DFT results

According to r2SCAN, EuZn13 (Fm-3c) has an electric field gradient (EFG) Vzz at europium nuclei of 0.00 ×10²¹ V/m².
At the r2SCAN level, TiNb5 (Cmmm) shows an enthalpy of formation of 0.02 eV atom⁻¹.
At the r2SCAN level, La3RuAl3Sn2 (P-62m) shows an enthalpy of formation of -0.70 eV atom⁻¹.
At the r2SCAN level, Cs4Hg3Zn3Si2Se12 (C2/c) shows a bulk modulus B of 27 GPa.
At the r2SCAN level, WCo10B3 (Fm-3m) shows a W 5d electron count per atom (filled states) of 5.0, a tungsten 5d band centre (filled states only, Fermi level at zero) of -3.55 eV, a Co 3d electron count per atom (filled states) of 7.8, a cobalt 3d band centre (filled states only, Fermi level at zero) of -2.59 eV, a B 2p electron count per atom (filled states) of 2.9 and a boron 2p band centre (filled states only, Fermi level at zero) of -4.64 eV.
At the SevenNet-l3i5 (machine-learned potential) level, HfAuSi2 (P4/nmm) (remark: without LO-TO splitting) shows a highest Γ-point phonon frequency of 291 1/cm.
According to HSE06+D3, a 2D sheet of PbMnBr4 (P2/m) (number of layers: 3) has a net magnetization of 0.83 Bohr magnetons per atom.
According to r2SCAN, ScPd5S (P4/mmm) has a lattice constant a of 3.988 Å and a c-axis lattice parameter of 6.901 Å.
According to r2SCAN, cubic perovskite lanthanum manganite has a cell volume per atom of 11.9 A^3/atom. Measurements on LaMnO3 (Pnma) find a volume of 12.14 Å³/atom (diffraction).
At the evGW0@r2SCAN level, La2STeH2 (P-3m1) shows a theoretical E_gap of 3.26 eV.
According to r2SCAN, Mg2GeSiN4 (Pmn21) (at 300 K) has a κ_lat of 63 W/(m K), an isotopically pure lattice thermal conductivity of 69 W/(m K), a lattice thermal conductivity at a grain size of 100 nm of 21 W/(m K), a phononic thermal diffusivity of 26 mm²/s, a volumetric heat capacity at constant volume of 2.40 MJ/(m³ K) and a heat-capacity-weighted anharmonic phonon linewidth as a percentage of frequency of 0.41.
At the r2SCAN+rVV10 level, Pnma Ca2Si(001) on I4/mmm OsAl2(110) shows an ideal work of separation (W_sep) of 2.08 J m⁻², a shortest interatomic distance across the interface of 2.50 Å and an interface dipole (ID) of -2.06 eV.
According to r2SCAN, MgZn7O8 (P3m1) (remark: signs depend on the cell's orientation) has a Pockels tensor component r33 of 3.71 pm/V, a Pockels tensor component r13 of -1.78 pm/V, a Pockels tensor component r51 of -1.50 pm/V and a Pockels tensor component r22 of 0.11 pm/V.
According to r2SCAN, MgZn5Ga8 (I-4) has a modulus of elasticity in shear of 27.7 GPa, a Young's modulus E of 72.1 GPa, a ν of 0.30, a mass per unit volume of 6.16 g/cm³ and an incompressibility K of 61.4 GPa.
At the r2SCAN level, Ti5Co4Zn (P4/mmm) (remark: metallic, and in good metals electrons carry most of the heat) shows a ratio of bulk to shear moduli (K/G) of 1.92, a longitudinal sound velocity vL of 6.25 km/s, a speed of sound (transverse waves) of 3.47 km/s, a vm of 3.86 km/s, a Debye characteristic temperature of 480 K and a minimum lattice contribution to the thermal conductivity of 1.3 W/(m K).
According to r2SCAN, Ca3IrN3 (Cmcm) has a ratio of bulk to shear moduli (K/G) of 1.73, a longitudinal sound velocity vL of 5.67 km/s, a speed of sound (transverse waves) of 3.24 km/s, a vm of 3.60 km/s, a Debye characteristic temperature of 430 K and a minimum lattice contribution to the thermal conductivity of 1.1 W/(m K).
According to r2SCAN+rVV10, Tl3InTeSe3 (Cm) has a bulk modulus B of 29 GPa.
At the r2SCAN level, Na3LiBe2F8 (P21/c) shows an enthalpy of formation of -3.27 eV atom⁻¹.
According to r2SCAN, Tl5Cl3Br2 (C2/m) has a cell volume per atom of 34.8 A^3/atom.
At the r2SCAN+rVV10 with HSE06 band edges level, a rhombohedral TiNb3O6(10-11)/B3 aluminum antimonide (110) stack shows a ΔEv (TiNb3O6 relative to AlSb) of -0.58 eV and a ΔEc (TiNb3O6 relative to AlSb) of -0.79 eV.
According to r2SCAN+rVV10, RbBaSbSe4 (P21/m) has an electric field gradient (EFG) Vzz at rubidium nuclei of 1.86 ×10²¹ V/m², an EFG asymmetry parameter η at the Rb site of 0.85, a magnitude of CQ(Rb) of 6.00 MHz, a highest NQR transition frequency for Rb of 3.34 MHz, an electric field gradient (EFG) Vzz at barium nuclei of -5.42 ×10²¹ V/m² and an EFG asymmetry parameter η at the Ba site of 0.45.
At the r2SCAN level, a neutral Gd vacancy in Gd3Ga5O12 (Ia-3d) (Gd-rich) shows a ΔEf of 14.82 eV.
At the r2SCAN level, Tb2Ni2In(010) surface (Cmmm) (half a layer of In termination above Tb) shows a vacuum work function of 4.29 eV.
At the r2SCAN level, Zr8NS2 (C2/m) shows a Zr 4d projected DOS at the Fermi level (states/eV per Zr atom) of 0.99, a N 2p projected DOS at the Fermi level (states/eV per N atom) of 0.077 and a S 3p projected DOS at the Fermi level (states/eV per S atom) of 0.15.